First-principles data

We ran evGW0@r2SCAN on PbMg₃Zn₂Se₆ (space group No. 8) and found that its computed E_gap is 2.5 eV.
We ran HSE on MgZnCuInS₄ (space group No. 82) and found that its computed E_gap is 2.2 eV.
We ran HSE on Na₉TlCl₁₀ (space group No. 65) and found that its computed E_gap is 3.2 eV.
We ran r²SCAN on Zr₂NbMoN₄ (space group No. 31) and found that its computed E_gap is 0.0 eV.
We ran HSE on Hf(CN₂)₂ (hafnium carbodiimide) (space group No. 14) and found that its computed E_gap is 2.9 eV.
In the lab, WSe2 (P63/mmc) shows a band gap of 1.22 eV (indirect). When 2H-tungsten diselenide (lattice parameters and atomic positions from r2SCAN+rVV10) is calculated with r2SCAN with spin-orbit coupling, the computed E_gap is 1.1 eV.
When MoTe2 (2H, P63/mmc) at ambient pressure is measured, the band gap is 1.0 eV (bulk, indirect). We ran DFT-LDA on 2H-molybdenum ditelluride (pressurized to 1 GPa) and found that its computed E_gap is 0.7 eV.
When a (100) slab of Cu₅Zn₂Al (space group No. 139) (film thickness 7.4 Å) is calculated with HSE12s, the computed E_gap is 0.0 eV.
In experiments on Sc0.2Al0.8N (wurtzite, P63mc), the band gap is 5.4 eV (film, optical absorption). We ran HSE on ordered Sc₀.₂Al₀.₈N (space group No. 119) and found that its computed E_gap is 3.8 eV.
We ran TASK on ordered AgGaS₁.₅Te₀.₅ (space group No. 5) and found that its computed E_gap is 2.0 eV.
We ran HSE on Sn4AsI3Br2 (space group C2/m) and found that its computed E_gap is 0.8 eV.
We ran HSE on C₁₆H₁₈NPS₂ (space group No. 2) and found that its computed E_gap is 3.5 eV.
We ran HSE on Ba₄Y₂Cu₅PdO₁₄ (space group No. 69) and found that its computed E_gap is 0.0 eV.
We ran r2SCAN+U on Fe₄O₅F₃ (space group No. 2) and found that its computed E_gap is 0.2 eV.
When LaScW₂N₆ (space group No. 15) is calculated with HSE, the computed E_gap is 3.1 eV.
We ran HSE on Hf₂TaVC₄ (space group No. 139) (in the Hf₂TaNbC₄ lattice) and found that its computed E_gap is 0.0 eV.